HSE06 run on orthorhombic BiF₃ finished: theoretical Eg = 6.17 eV
r2SCAN50 run on ordered Ga₀.₅Al₀.₅As₀.₅Sb₀.₅ [Pmm2, No. 25] finished: theoretical Eg = 2.88 eV
r2SCAN+rVV10 run on MgEuK₂Sb₂ [Pmc2₁, No. 26] finished: theoretical Eg = 0.17 eV
HSE06 run on chalcopyrite MnGeAs₂ finished: theoretical Eg = 1.64 eV
HSE06 run on CaGe2O5 [Pbam] finished: theoretical Eg = 4.88 eV
r2SCAN+rVV10 run on GaSbTe2 [Pnma] finished: theoretical Eg = 0.47 eV
r²SCAN run on Ag5SbS6 [C2/m] finished: theoretical Eg = 0.00 eV
PBEsol run on ε-Ti₂N [P4₂/mnm, No. 136], [110] axis strained uniaxially by -0.75% finished: theoretical Eg = 0.00 eV
HSE06 run on NiZnRb₂F₆ [Fm3̄m, No. 225] finished: theoretical Eg = 6.04 eV
HSE06 run on LiGeSbTe₃ [P2₁/m, No. 11] finished: theoretical Eg = 0.97 eV
HSEsol run on Sc₂S [P6₃/mmc, No. 194] finished: theoretical Eg = 0.00 eV
HSE06 run on C₈H₁₁Cl₃CuN₄O₃ [P1̄, No. 2] finished: theoretical Eg = 3.13 eV
HSE06 run on CsTe4 [P21/c] finished: theoretical Eg = 0.90 eV
r2SCAN50 run on As₄Se₅ [P2₁/m, No. 11], at p = 6 GPa finished: theoretical Eg = 3.12 eV
HSE06 run on Al₄Ga₅SbAs₈ [Imm2, No. 44] finished: theoretical Eg = 1.24 eV
HSE06 run on BiUTe(100) surface [P4/nmm, No. 129], 8.7 Å slab finished: theoretical Eg = 0.00 eV
HSEsol run on Rb2CdF4 [I4/mmm], +1.6% biaxial strain in the (001) plane finished: theoretical Eg = 5.84 eV
r2SCAN0 run on Au₂O₃ [Fdd2, No. 43], spin-unpolarized finished: theoretical Eg = 3.62 eV
HSE06 run on Nb₇GaO₁₂ [R3, No. 146] finished: theoretical Eg = 1.53 eV
r²SCAN run on Nb3Au2 [I4/mmm] finished: theoretical Eg = 0.00 eV
G0W0 with spin-orbit coupling run on zeta-Nb₂O₅ finished: theoretical Eg = 4.20 eV; vs experiment: Nb2O5 (phase not stated): band gap = 3.4 eV (n-type)
HSE06 run on MoTaO₄ [I4₁md, No. 109] finished: theoretical Eg = 0.44 eV
HSE06 run on ZrHfGeC [P6̄m2, No. 187] finished: theoretical Eg = 0.00 eV
HSE06 run on TlNiCl3 [P63/mmc] finished: theoretical Eg = 4.20 eV
DD-r2SCANH run on Ca₂BaF₆ [Immm, No. 71] finished: theoretical Eg = 12.01 eV
PBE0+SOC run on Al₂GaIn₃P₆ [P4̄m2, No. 115] finished: theoretical Eg = 2.87 eV
HSE06 run on scheelite-type ScVO4 [I41/a] finished: theoretical Eg = 3.97 eV; vs experiment: ScVO4 (I41/amd): optical gap = 3.49 eV (77 K, lowest band of the luminescence excitation spectrum)
GW (G0W0 from r2SCAN) run on Zr₃Ba₂S₈ [C2/m, No. 12] finished: theoretical Eg = 2.73 eV
HSE06 run on YLiFr₂Br₆ [Fm3̄m, No. 225] finished: theoretical Eg = 5.31 eV
optPBE-vdW run on PdLaGeO [P4/nmm, No. 129] finished: theoretical Eg = 0.00 eV
HSE06 run on CsTlMnCl4 [P21/m] finished: theoretical Eg = 4.58 eV
rev-vdW-DF2 run on ordered Bi₂Se₁.₅Te₁.₅ [R3m, No. 160], [112̄0] axis strained uniaxially by +1.6% (remark: doubtful: the gap is so narrow that the bands may be crossed or inverted) finished: theoretical Eg = 0.10 eV